Calculations on AgBi2S6Sb (R3, No. 146) with r²SCAN+rVV10 yield an elastic stiffness constant C15 of 4.5 GPa.

Calculations on CdZn4Se4S (Imm2) with r²SCAN yield a Cd-site Vzz of -2.01 ×10²¹ V/m², an EFG asymmetry parameter η at the Cd site of 0.51, a S-site Vzz of 1.43 ×10²¹ V/m², an EFG asymmetry parameter η at the S site of 0.73, a S quadrupolar coupling magnitude of 2.40 MHz and a S NQR frequency ν_NQR (highest line) of 1.30 MHz.

Calculations on C2CaCrO6 (P-1, No. 2) with HSE06 yield a max abs(m) in Cr atomic spheres of 3.18 μB.

Calculations on Sc2Se3 (R-3m, No. 166) (at 600 K) with r²SCAN+rVV10 yield a cutoff frequency for 50% of the phonon heat transport in 100 nm grains of 68 cm^-1 and a cutoff frequency for 90% of the phonon heat transport in 100 nm grains of 115 cm^-1.

With r²SCAN, we obtain for a neutral P vacancy (next to 2 Al and 2 Ga) in Al3As6Ga5P2 (Pm, No. 6) (32-atom cell) (remark: doubtful) a total magnetic moment per cell of 0.333 μB and a largest local magnetic moment (spin contribution) of 0.040 μB.

Calculations on a Se substitutional on S in Ag3AsS4 (I-42m, No. 121) (1 in 32) with SCAN+rVV10 (remark: doubtful: it includes the strain energy of another functional's geometry) yield an energy of substitution of 0.26 eV.

Calculations on C11H8Cl2N2OS (P-1) with r²SCAN+rVV10 yield a mean Bader basin volume V_Bader of C of 9.3 Å^3, a mean Bader basin volume V_Bader of H of 5.8 Å^3, a mean Bader basin volume V_Bader of O of 16.9 Å^3, a mean Bader basin volume V_Bader of N of 14.7 Å^3, a mean Bader basin volume V_Bader of S of 22.6 Å^3 and a mean Bader basin volume V_Bader of Cl of 29.5 Å^3.

Calculations on AgTe2Y (P3m1, No. 156) with rSCAN yield a theoretical bandgap of 1.35 eV.

Calculations on Ce2H4P (R-3m, No. 166) with r²SCAN yield a net spin moment of 0.00 μ_B/atom.

With r²SCAN, we obtain for Al2Ga2SiW2 (C2/m, No. 12) a net spin moment of 0.00 μ_B/atom.

With r²SCAN+rVV10, we obtain for the CdHgMg2Se4(0 0 1) surface (I-42m, No. 121) (terminated by Hg (out of HgCd), with 2 Se beneath, from the bulk band edges) a valence band maximum below the vacuum level of 6.08 eV.

Calculations on AlCe2O6V (P2_1/c, No. 14) with r²SCAN+U yield a cell volume per atom of 11.4 Å3/atom.

With r²SCAN+rVV10, we obtain for C6H11Cl3O2 (P2_1, No. 4) a distance to the convex hull of 160 meV per atom, an atomization energy per atom of 4.10 eV atom⁻¹ and a mass density of 1.67 g cm⁻³.

Calculations on a Sr vacancy in GeO4Sr2 (Fddd, No. 70) (in the growth that favours it most) with r²SCAN with HSE06 band edges yield a defect formation energy at the valence band maximum (q = 0) of 4.21 eV, a defect formation energy at the valence band maximum (q = -1) of 4.63 eV and a defect formation energy at the valence band maximum (q = -2) of 6.90 eV.

With vdW-DF2, we obtain for F5V (P4/n, No. 85) a lowest zone-centre optic mode frequency (negative when imaginary) of 48.98 cm^-1.

With r²SCAN, we obtain for the BaF6Si(10-10) surface (R-3m, No. 166) a specific surface energy of 0.40 J/m².

Calculations on Ge4SSe2Te (P2/m, No. 10) with r²SCAN yield a lowest zone-centre optic mode frequency (negative when imaginary) of -144.7 cm^-1.

Calculations on YbGaGe (P63/mmc) with r²SCAN yield a mean atoms-in-molecules (AIM) charge on Yb of 1.37 e, a mean atoms-in-molecules (AIM) charge on Ga of -0.31 e and a mean atoms-in-molecules (AIM) charge on Ge of -1.06 e.

Calculations on Hf2N2O (P1, No. 1) with r²SCAN yield an energy separation ΔE to the next valence band of 0.14 eV.

Calculations on C12H9ClMnN8 (P-1, No. 2) with r²SCAN yield a mean local plus induced spin moment per Mn atom of 4.95 μB.

With r²SCAN+rVV10, we obtain for MoSe6Te2W3 (P-6m2, No. 187) a conduction-band effective mass of 0.60 mₑ.

Calculations on Co2NiGe2 (R3m) (+0.8% uniaxial strain along [11-20]) with HSE06 yield a theoretical bandgap of 0.00 eV.

Calculations on CuHfZnZr (P4mm, No. 99) with r²SCAN yield a Hf-site Vzz of 4.55 ×10²¹ V/m², an EFG asymmetry parameter η at the Hf site of 0.14, a Hf quadrupolar coupling magnitude of 371 MHz, a Hf NQR frequency ν_NQR (highest line) of 79.3 MHz, a Zr-site Vzz of -1.51 ×10²¹ V/m² and an EFG asymmetry parameter η at the Zr site of 0.39.

Calculations on Fe8InTi3 (R3m, No. 160) with r²SCAN yield an ωp of 2.97 eV, a √⟨v_F²⟩ of 3.02 ×10⁵ m/s, a ρλ of 18.8 ×10⁻¹⁶ Ω m², a lowest plasma frequency ωp of 2.72 eV, a largest intraband plasma frequency of 3.09 eV and a resistivity–mean free path product along the best axis of 17.1 ×10⁻¹⁶ Ω m².

Calculations on C4Ge7Sn (P3m1, No. 156) (+1% uniaxial strain along [11-20]) with PBEsol (remark: without LO-TO splitting) yield a maximum zone-center phonon frequency (no LO-TO splitting) of 661 cm^-1.

Calculations on a Si substitutional on Al in Al2Ga3P3S3 (Pmm2, No. 25) (in the growth that favours it most) with r²SCAN with HSE06 band edges yield a defect formation energy at the valence band maximum (q = +1) of -0.80 eV and a defect formation energy at the valence band maximum (q = -1) of 3.61 eV.

With r²SCAN, we obtain for the BiCu2O4(2 1 1) surface (I4_1/a, No. 88) a specific surface energy of 0.80 J/m².

With r²SCAN, we obtain for Hf2ZrN (Cmmm) a K0 of 143 GPa.

With rev-vdW-DF2, we obtain for S (P2_1/c, No. 14) a cell volume per atom of 23.9 Å3/atom. Measurements on it find a volume of 24.41 Å³/atom (diffraction).

With r²SCAN, we obtain for BaCuSe3Ti (Cmcm, No. 63) a saturation magnetisation μ_0M_s of 0.083 T.

Calculations on Si-Ca-O-N glass (cation ratio Si:Ca = 72:28, N/(N+O) = 0.17) with r²SCAN+rVV10 (remark: a learned potential made the glass; this method failed its lab check; its conductivities tend to be low) yield an Allen–Feldman thermal conductivity κAF at 300 K of 0.903 W m⁻¹ K⁻¹ and a thermal diffusivity at 300 K of 0.470 mm²/s.

Calculations on holes in CsLiMoO4 (F-43m) with r²SCAN+SOC yield a largest ratio of power factor to scattering time at 300 K of 31 ×10¹⁰ W/(m K² s), a largest ratio of power factor to scattering time at 600 K of 42 ×10¹⁰ W/(m K² s) and a largest ratio of power factor to scattering time at 900 K of 44 ×10¹⁰ W/(m K² s).